Simulation summary

HSE06 gives monoclinic Ag1 Cl6 Co1 K1 (C2) a calculated VBM–CBM gap of 1.4 eV. HSE06 predicts that Mn3B7O13Br (F-43c) (spins 120° order) has a calculated VBM–CBM gap of 4.8 eV. HSEsol predicts that Ba2ZnTeO6 (R-3m) has a calculated VBM–CBM gap of 4.2 eV. In experiments on it, the band gap is 3.52 eV (12-layer polytype, powder, UV-visible absorption). HSE06 predicts that Ba5(BO3)3(CN) (C2221) has a calculated VBM–CBM gap of 5.1 eV.